Calculated properties

low quartz (silica), -1% (0001) biaxial strain; HSE06@PBE; calculated smallest direct gap 8.011 eV; vs experiment: unstrained SiO2 (P42/mnm): optical gap = 8.75 eV (single crystal, 290 K, optical absorption threshold)
TiAgCuRu (P4mm, No. 99); MACE-MPA-0 (machine-learned potential); elastic stiffness constant C44 53.72 GPa; VRH Poisson's ratio 0.362; polycrystalline longitudinal elastic wave velocity v_l 4.051 km/s; shear sound speed (polycrystalline) 1.882 km/s; θ_D from the mean sound velocity 255.1 K
LiAlVF6 (P312, No. 149); r2SCAN+U; average volume per atom 10 Å³ per atom
CaCu2Si2 (I4/mmm); LDA; density of states N(E) averaged over approximately E_F ± 0.2 eV 0.297 states/eV per atom
Bi4Sb2Se3Te6 (Cm, No. 8), free-standing 2D crystal, 2 ML; PET-OMAD-S+D3(BJ) (machine-learned potential); cleavage energy 0.7 J/m2
Zn3CdTe4 (P-43m, No. 215); PBEsol; average volume per atom 30 Å³ per atom
(110) LiPd2CuH2 surface (Cmmm, No. 65); r2SCAN+rVV10; surface energy 1.1 J/m2
KMg2Hg2 (I4/mmm); PBE; average volume per atom 29 Å³ per atom
YGa2 (P6/mmm), +2.4% biaxial strain in the (0001) plane; PBEsol; basal-plane ρλ 14.05 10⁻¹⁶ Ω m²; out-of-plane (c-axis) ρλ product 10.92 10⁻¹⁶ Ω m²; strain energy 9.411 meV atom⁻¹; average of the two in-plane principal stresses (tension taken as positive) 1.239 GPa
ZrNbCN (I41md, No. 109); PBEsol; minimum optical phonon frequency ω_min at the Γ point (imaginary modes negative) 156.9 cm-1; phonon resistivity ρ_ph perpendicular to c at T = 300 K 22.70 uOhm cm; ρ_c (phonon-limited, 300 K) 62.69 uOhm cm; dimensionless electron–phonon coupling λ_el-ph 0.863; mean free path of electrons at 300 K 3.308 nm
BaMgSi (P4/nmm, No. 129); PBE; mass per unit volume 3.70 g cm⁻³; cohesive energy 3.05 eV atom⁻¹; DOS at the Fermi level 0.10 per eV per atom; vs experiment: density = 3.76 g/cm³ (anti-PbFCl type, from cell volume, X-ray)
BaMg4GeAs2 (P4/mmm, No. 123); r2SCAN; average volume per atom 24 Å³ per atom
RbBaLuF6 (P312, No. 149); r2SCAN, of the electrons alone, at long wavelengths; n 1.427; birefringence 0.028
YNbO4 (Ima2); r2SCAN+U; mass per unit volume 5.54 g cm⁻³; vs experiment: YNbO4 (β-fergusonite, C2/c): density = 5.57 g/cm³ (calculated from cell)
BiMgSe2I (C2/m, No. 12); r2SCAN+rVV10; net magnetization 0.0 μB per atom
V6AlP (F4132, No. 210); PBE; net magnetization 0.0 μB per atom
HfZrCSi (P4/mmm); PBEsol; minimum optical phonon frequency ω_min at the Γ point (imaginary modes negative) 68.56 cm-1
SnSe with Na impurities at 10^20.03 cm⁻³, grown at 700 °C under conditions corresponding to 1 on a scale from anion-poor (0) to anion-rich (1); HSE (33% exact exchange) defect energies in mass action; log₁₀ of the free-hole density n_h in cm⁻³ 20.06; log₁₀ of the concentration of compensating charges in cm⁻³ 17.11; base-10 logarithm of the equilibrium solubility in cm⁻³ 20.11; supersaturation Δμ -0.0325 eV
Ru2BeSi (Fm-3m, No. 225); PBEsol with the coupling to phonons; γ 8.59 mJ/(mol K²)
C, Si substituting for C in a sheet, 1 in 32; PET-OMat-S+D3(BJ) (machine-learned potential); ΔE_sub 4.2 eV
CuAu-ordered GaAlN2 (P-4m2); PBEsol; incompressibility 196 GPa
MgPtSi (Pnma, No. 62); r2SCAN+rVV10, from the optical spectrum; intraband plasma energy ħω_p 4.78 eV
CoCr5S8 (I-4m2, No. 119); r2SCAN; mass per unit volume 3.85 g cm⁻³; cohesive energy 4.23 eV atom⁻¹
AgIrP2Se6 (P-31c); r2SCAN+rVV10; net magnetization 0.0 μB per atom
calcium carbide-I, pressurized to 5 GPa; r2SCAN; lattice parameter along the a axis 3.761 Å; c 6.314 Å; mass per unit volume 2.384 g cm⁻³; average nearest-neighbour interatomic distance 1.678 Å; shortest Ca nearest-neighbour distance 2.532 Å; longest Ca–X distance (X = first-shell neighbor) 2.732 Å; vs experiment: CaC2 (C11, CaC2 type, I4/mmm) at ambient pressure: a = 3.87, c = 6.37 Å (form stable below 480 C); CaC2 (tetragonal, I4/mmm) at ambient pressure: density = 2.22 g/cm³ (298 K)
Na2UF6 (C2/m); r2SCAN+U; mass per unit volume 3.02 g cm⁻³; E_hull (compound itself excluded from the hull) 134 meV atom⁻¹; vs experiment: Na2UF6 (α, cubic fluorite, Fm-3m): density = 5.08 g/cm³ (X-ray diffraction)
NiTiF6 (P-31c, No. 163); r2SCAN+U; net magnetization 0.0 μB per atom
B2 MgAu (Pm-3m); PBEsol; lattice parameter along the a axis 3.259 Å; mass per unit volume 10.62 g cm⁻³; average nearest-neighbour interatomic distance 2.822 Å; shortest Mg nearest-neighbour distance 2.822 Å; longest Mg–X distance (X = first-shell neighbor) 2.822 Å; vs experiment: a = 3.266 Å (CsCl type (B2))
Zr7B10S2 (P-6m2, No. 187); PBE; mass per unit volume 6.03 g cm⁻³; E_hull (compound itself excluded from the hull) 21 meV atom⁻¹; cohesive energy 7.03 eV atom⁻¹; DOS at the Fermi level 0.12 per eV per atom
Mg MOF-74 with Ni on 1 of six sites and H on its rings; PBE-D3; PH3 binding energy 95.2 kJ mol⁻¹; CO2 binding energy 43.2 kJ mol⁻¹; volumetric mass density 0.942 g cm⁻³; pore limiting diameter 11 Å
VNb2TaO8 (Cmm2, No. 35), -1.5% (001) biaxial strain; PET-OMat-S (machine-learned potential); strain energy 5.154 meV atom⁻¹; average of the two in-plane principal stresses (tension taken as positive) -4.490 GPa
ScAlCO (R-3m, No. 166); r2SCAN+rVV10; net magnetization 0.0 μB per atom